Simulation summary

## Ta2Pd8Al (Immm)
r²SCAN results
average volume per atom: 15.5 A^3/atom

## SnGe5Si2 (Pmm2)
GFN1-xTB (tight binding) results
average volume per atom: 24.6 A^3/atom

## Ca2AuO2Cl (R-3m), -2% biaxial strain in the (0001) plane
rSCAN results
average volume per atom: 18.4 A^3/atom

## HfTaV4 (F-43m)
r²SCAN results
average volume per atom: 15.6 A^3/atom

## MgCd5Se6 (C222)
PBEsol+D3(BJ) results
average volume per atom: 27.5 A^3/atom

## KMnScS3 (Cmcm)
r²SCAN results
average volume per atom: 23.1 A^3/atom

## NiSiP2 (P-4m2)
r²SCAN results
average volume per atom: 16.7 A^3/atom

## InGa5Sb6 (Pmm2)
PBEsol results
average volume per atom: 29.5 A^3/atom

## WFe2Ni (P4/mmm), -0.8% biaxial strain in the (001) plane
PBEsol results
average volume per atom: 11.4 A^3/atom

## ZrGa (Cmcm)
r²SCAN results
average volume per atom: 19.2 A^3/atom
experiment: ZrGa (I41/amd): volume 19.20 Å³/atom (diffraction)

## Cd3SbCl3 (Pm-3m)
HSE06 results
average volume per atom: 26.4 A^3/atom

## CsNpTe2Cl (P21/m)
r2SCAN+rVV10 results
average volume per atom: 39.1 A^3/atom